{"compound": "Li₇BaZn", "space_group": "P4/mmm", "method": "DFT-r2SCAN", "mass per unit volume [g cm⁻³]": 1.86, "formation energy ΔEcp relative to the most competing phases [meV/atom]": 62, "cohesive energy of the solid [eV atom⁻¹]": 1.60, "DOS at EF [per eV per atom]": 0.56}
{"compound": "ordered Mg₀.₁₂₅Zn₀.₈₇₅O", "space_group": "Fm3̄m", "method": "DFT-PBE", "remark": "doubtful: it includes the strain energy of another functional's geometry", "ZnO–MgO mixing energy (Fm3̄m endmembers as reference) [meV/atom]": -1.860}
{"compound": "CaNiAl4", "space_group": "Cmcm", "method": "DFT-r2SCAN", "mass per unit volume [g cm⁻³]": 3.28, "cohesive energy of the solid [eV atom⁻¹]": 3.94, "DOS at EF [per eV per atom]": 0.299}
{"compound": "LiAlMo₂O₈", "space_group": "R3̄", "method": "r2SCAN+U", "volume [Å^3/atom]": 21.3, "measured": "LiAlMo2O8 (P-1): volume = 12.83 Å³/atom (diffraction)"}